Task: estimate the GGA-PBE result for the (110) surface of AcMg3 (Fm-3m).
Answer: surface energy γ 0.72 J/m^2

Task: estimate the GGA-PBEsol result for wurtzite ZnSe.
Answer: bulk modulus B_0 66 GPa
In experiments on ZnSe (zincblende, F-43m), the bulk modulus is 62 GPa (ultrasonic).

Task: estimate the PET-MAD-S 1.6 (machine-learned potential) result for hexagonal AlCu (P63/mmc).
Answer: volume 13.3 Å^3/atom
Experiment gives AlCu (C2/m) a volume of 14.03 Å³/atom (diffraction).

Task: estimate the WC result for orthorhombic TlCuO (Cmme).
Answer: calculated E_g 0.00 eV